Computed values

Measurements on Li2VSiO5 (P4/nmm) find a bulk modulus of 99 GPa (single crystal, 295 K, high-pressure single-crystal XRD to 8.5 GPa). With r2SCAN+U, we obtain for Li₂VSiO₅ (P4/nmm, #129) a shear modulus of 67.6 GPa, a Young's modulus of 169 GPa, a Poisson ratio of 0.25, a density of 3.21 g/cm³, a hydrostatic bulk modulus of 108 GPa and a universal anisotropy index of 0.51. With r2SCAN+U, we obtain for strontium chromium oxide (SrCr₂O₄) (P2₁/m, #11) a shear modulus of 76.7 GPa, a Young's modulus of 196 GPa, a Poisson ratio of 0.28, a density of 5.03 g/cm³, a hydrostatic bulk modulus of 149 GPa and a universal anisotropy index of 0.52. With r2SCAN, we obtain for Sc5CO5 (C2/m) a shear modulus of 117 GPa, a Young's modulus of 285 GPa, a Poisson ratio of 0.22, a density of 4.01 g/cm³, a hydrostatic bulk modulus of 170 GPa and a universal anisotropy index of 0.08. With r2SCAN+D3, we obtain for LiBaAsSe₃ (P3̄, #147) a shear modulus of 9 GPa and a Young's modulus of 26 GPa. With r2SCAN, we obtain for intermetallic FePd₂Pt₉ (P4/mmm, #123) a shear modulus of 77.8 GPa, a Young's modulus of 211 GPa, a Poisson ratio of 0.36, a density of 18.7 g/cm³, a hydrostatic bulk modulus of 248 GPa and a universal anisotropy index of 0.45. Calculations on Ti₂Fe₂IrPtAl₂ (P4̄m2, #115) with r2SCAN yield a shear modulus of 101 GPa, a Young's modulus of 257 GPa, a Poisson ratio of 0.27, a density of 9.93 g/cm³, a hydrostatic bulk modulus of 186 GPa and a universal anisotropy index of 0.31. Calculations on strontium platinum germanide (Sr₂PtGe) (P2₁/m, #11) with r2SCAN yield a shear modulus of 17.7 GPa, a Young's modulus of 47.2 GPa, a Poisson ratio of 0.33, a density of 6.45 g/cm³, a hydrostatic bulk modulus of 45.5 GPa and a universal anisotropy index of 1.4. Calculations on InGe₆Te₈ (R3̄, #148) with r2SCAN+rVV10 yield a shear modulus of 9.4 GPa, a Young's modulus of 25.0 GPa, a Poisson ratio of 0.32, a density of 5.71 g/cm³, a hydrostatic bulk modulus of 19.8 GPa and a universal anisotropy index of 3.0. Calculations on thulium nickel boride (Tm₂Ni₃B₆) (Cmmm, #65) with r2SCAN yield a shear modulus of 151 GPa, a Young's modulus of 364 GPa, a Poisson ratio of 0.20, a density of 8.59 g/cm³, a hydrostatic bulk modulus of 203 GPa and a universal anisotropy index of 0.06. Calculations on intermetallic Mg₅NbIr₆ (Immm, #71) with r2SCAN yield a shear modulus of 90.4 GPa, a Young's modulus of 231 GPa, a Poisson ratio of 0.28, a density of 12.7 g/cm³, a hydrostatic bulk modulus of 175 GPa and a universal anisotropy index of 0.31. Calculations on ordered Sc₀.₂Al₀.₈TiN₂ (P3m1, #156) with r2SCAN yield a shear modulus of 151 GPa and a Young's modulus of 376 GPa. With r2SCAN, we obtain for intermetallic Sr₂Zn₃InAl₄ (P4̄m2, #115) a shear modulus of 39.7 GPa, a Young's modulus of 96.9 GPa, a Poisson ratio of 0.22, a density of 4.58 g/cm³, a hydrostatic bulk modulus of 57.7 GPa and a universal anisotropy index of 0.37. Calculations on Sr3Ca12Al (P4/mmm) with r2SCAN yield a shear modulus of 10.1 GPa, a Young's modulus of 25.4 GPa, a Poisson ratio of 0.26, a density of 1.89 g/cm³, a hydrostatic bulk modulus of 17.5 GPa and a universal anisotropy index of 2.3. With r2SCAN, we obtain for V2CoIrSi2 (Pm) a shear modulus of 98.9 GPa, a Young's modulus of 257 GPa, a Poisson ratio of 0.30, a density of 7.92 g/cm³, a hydrostatic bulk modulus of 211 GPa and a universal anisotropy index of 0.17. With r2SCAN+rVV10, we obtain for Bi₃SbSe₆ (P2₁/m, #11) a shear modulus of 10.5 GPa, a Young's modulus of 28.3 GPa, a Poisson ratio of 0.35, a density of 6.94 g/cm³, a hydrostatic bulk modulus of 30.0 GPa and a universal anisotropy index of 8.1. With r2SCAN+rVV10, we obtain for cesium ytterbium telluride (CsYbTe₄) (P4/nbm, #125) a shear modulus of 17.6 GPa, a Young's modulus of 43.9 GPa, a Poisson ratio of 0.25, a density of 6.17 g/cm³, a hydrostatic bulk modulus of 28.5 GPa and a universal anisotropy index of 1.0.